Calculations on Pu3HgTl2O12 (C2/m) with DFT-r2SCAN yield an E_f of -1.9 eV per atom.
With MS-PBEl, we obtain for HfYN2 (R-3m) an E_f of -1.7 eV per atom.
With DFT-r2SCAN, we obtain for LiSr3PtO6 (R-3c) an E_f of -2.3 eV per atom.
With PET-MAD-S 1.6 (machine-learned potential), we obtain for Zn2SnSeS3 (Cm) an E_f of -0.7 eV per atom.
Calculations on CuMg2 (Fddd) with HSEsol yield an E_f of -0.1 eV per atom. In the lab, it shows a formation enthalpy of -29 kJ/mol (by calorimetry).
With DFT-r2SCAN, we obtain for Ru2HfY (P4/mmm) an E_f of -0.5 eV per atom.
Calculations on Na2Cd(PO4)F (Pnma) with DFT-r2SCAN yield an E_f of -2.4 eV per atom.
Calculations on Ca3BAsO3 (P6_3/mmc) with PBEsol+D3(BJ) (remark: doubtful: it includes the strain energy of another functional's geometry) yield an E_f of -2.5 eV per atom.
Calculations on HfPt3Si4 (Pm) with PET-OMat-S (machine-learned potential) yield an E_f of -0.6 eV per atom.
Calculations on Ba3CeSe7 (Imm2) with r²SCAN+rVV10 yield an E_f of -1.9 eV per atom.
With DFT-r2SCAN, we obtain for Mn2CeGe2 (I4/mmm) an E_f of -0.6 eV per atom.
Calculations on Ga8Co4Sc (I4/mmm) with DFT-r2SCAN yield an E_f of -0.3 eV per atom.
Calculations on Pd6Ca2As3 (P-62m) with DFT-PBEsol yield an E_f of -0.7 eV per atom.
Calculations on Cd2MgO3 (Immm) with WC yield an E_f of -1.7 eV per atom.
With DFT-r2SCAN, we obtain for Hf3Te (C2/m) an E_f of -0.3 eV per atom.
With DFT-r2SCAN, we obtain for Na6O2ClBr (Cmmm) an E_f of -1.6 eV per atom.
With DFT-r2SCAN, we obtain for Zn7PtBa2 (P-4m2) an E_f of -0.3 eV per atom.
Calculations on Al5AgTi4 (P4/mmm) with DFT-PBEsol yield an E_f of -0.4 eV per atom.
With DFT-r2SCAN, we obtain for Cu4Cr (I4/m) (remark: doubtful: it includes the strain energy of another functional's geometry) an E_f of 0.1 eV per atom.
With r²SCAN+rVV10, we obtain for AcAgCs2Cl6 (Fm-3m) an E_f of -2.2 eV per atom.
Calculations on Al2GaCa8 (C2/m) with DFT-r2SCAN yield an E_f of -0.2 eV per atom.
Calculations on SnAlSr (P3m1) with DFT (LDA) yield an E_f of -0.5 eV per atom.
Calculations on Ga4AlNP4 (R3m) with MS1 (remark: doubtful: it includes the strain energy of another functional's geometry) yield an E_f of -0.4 eV per atom.
Calculations on Hg2Mg2TeSe3 (Cm) with DFT-HSE06 yield an E_f of -0.8 eV per atom.